crystal; space group; case; method; remark; result; measured
In2CaO4; Fd-3m; temperature: 300; r²SCAN; -; "lattice thermal conductivity in its best direction at 300 K by the Boltzmann equation in r2SCAN 14.62 W/(m K); mean lattice thermal conductivity with one isotope of each element at 300 K by the Boltzmann equation in r2SCAN 14.69 W/(m K); share of the heat-carrying phonons' scattering that is by four-phonon collisions at 300 K by the Boltzmann equation in r2SCAN 3.7 %; free path beyond which half of the heat is carried at 300 K by the Boltzmann equation in r2SCAN 144.3 nm; lattice thermal conductivity along a at 300 K by the Boltzmann equation in r2SCAN 14.62 W/(m K); lattice thermal conductivity along b at 300 K by the Boltzmann equation in r2SCAN 14.62 W/(m K)"; -
SrCuP; P63/mmc; -; r2SCAN + spin-orbit coupling; The undoped crystal's own electrons and holes change the coefficient by 10 μV/K or more up to 10²⁰ per cm³ at 300 K, up to 10²⁰ at 600 K and up to 10²⁰ at 900 K, and the second set's often at heavier doping and lower temperature too. Those values hang on the overlap, and on giving electrons and holes the same relaxation time. r2SCAN can close a real gap. HSE06 gives these bands a gap of 0.35 eV; "undoped Seebeck coefficient (300 K) 3 μV/K; undoped Seebeck coefficient (600 K) 13 μV/K; undoped Seebeck coefficient (900 K) 17 μV/K"; -
Sc2GeSe4; Fd-3m; Vac_Sc, growth conditions giving the lowest defect formation energy; r2SCAN+rVV10 with HSE06 band edges; -; "formation energy with Fermi level at valence band top (charge 0) 1.10 eV; formation energy with Fermi level at valence band top (charge -1) 1.12 eV; formation energy with Fermi level at valence band top (charge -3) 1.71 eV"; -
ScAuSrTe3; Pnma; -; r2SCAN+rVV10; -; formation energy -1.25 eV/atom; -
Ru2TaZrSi2; Pm; -; r²SCAN; -; "mean Bader charge (Zr) 1.65 e; mean Bader charge (Ta) 1.31 e; mean Bader charge (Ru) -0.93 e; mean Bader charge (Si) -0.55 e"; -
TiCdO3; Pmc21; -; HSE; -; theoretical band gap 3.97 eV; TiCdO3 (phase not stated): band gap = 2.8 eV
YBi2IrO8; Cmmm; -; r²SCAN; -; "field gradient Vzz (Y) 12.8 ×10²¹ V/m²; field gradient's asymmetry (Y) 0.14; field gradient Vzz (Bi) 14.1 ×10²¹ V/m²; field gradient's asymmetry (Bi) 0.75; quadrupole coupling size (Bi) 144 MHz; highest NQR line (Bi) 22.8 MHz"; -
Ba2Zn3SnGe4; P-4m2; -; r²SCAN; metallic, and in good metals electrons carry most of the heat; "bulk over shear modulus 2.06; longitudinal sound speed 3.81 km/s; transverse sound speed 2.07 km/s; mean sound speed 2.31 km/s; Debye temperature 241 K; minimum lattice thermal conductivity 0.54 W/(m K)"; -
ZnAg3La4; P4/mmm; -; r²SCAN; -; "elastic constant (C11) 73.0 GPa; elastic constant (C12) 43.9 GPa; elastic constant (C13) 43.8 GPa; elastic constant (C33) 71.0 GPa; elastic constant (C44) 24.6 GPa; elastic constant (C66) 27.0 GPa"; -
TeSe; P1; -; r2SCAN + spin-orbit coupling; The undoped crystal's own electrons and holes change the coefficient by 10 μV/K or more up to 10¹⁸ per cm³ at 600 K and up to 10¹⁹ at 900 K, and the second set's often at heavier doping and lower temperature too. Those values hang on the gap, and on giving electrons and holes the same relaxation time. r2SCAN usually makes a gap too narrow. HSE06 gives these bands a gap of 0.86 eV; "undoped carriers of each sign (300 K) 1.8e+14 per cm³; undoped carriers of each sign (600 K) 1.5e+17 per cm³; undoped carriers of each sign (900 K) 2.4e+18 per cm³"; -
PrMn2O5; Pbam; -; r2SCAN+U; -; volume 11.8 Å³/atom; volume = 11.60 Å³/atom (diffraction)
YPd2Ge; Pnma; -; r²SCAN; -; resistivity times mean free path along worst axis 48.7 ×10⁻¹⁶ Ω m²; -
MnOF; P41212; at T = 300 K; r2SCAN+U; -; "cubic forces at classical thermal displacements percent of harmonic 15; four phonon percent of heat carrying phonons scattering 10; tunnelling percent of conductivity 4"; -
ScCu2YTe4; P2/m; electrons in the conduction band; HSE06 + spin-orbit coupling; -; "Seebeck coefficient at 600 K (doping 1e+18 per cm³) -436 μV/K; Seebeck coefficient at 600 K (doping 1e+19 per cm³) -279 μV/K; Seebeck coefficient at 600 K (doping 1e+20 per cm³) -127 μV/K; Seebeck coefficient at 600 K (doping 1e+21 per cm³) -103 μV/K"; -
Cu2CdGeSSe3; Cm; (010) surface, 4.0 Å film; r²SCAN; -; surface energy 0.45 J/m2; -
SnAuU; P63/mmc; (11-20) surface, 10.0 Å slab; r²SCAN; -; surface energy 0.87 J/m2; -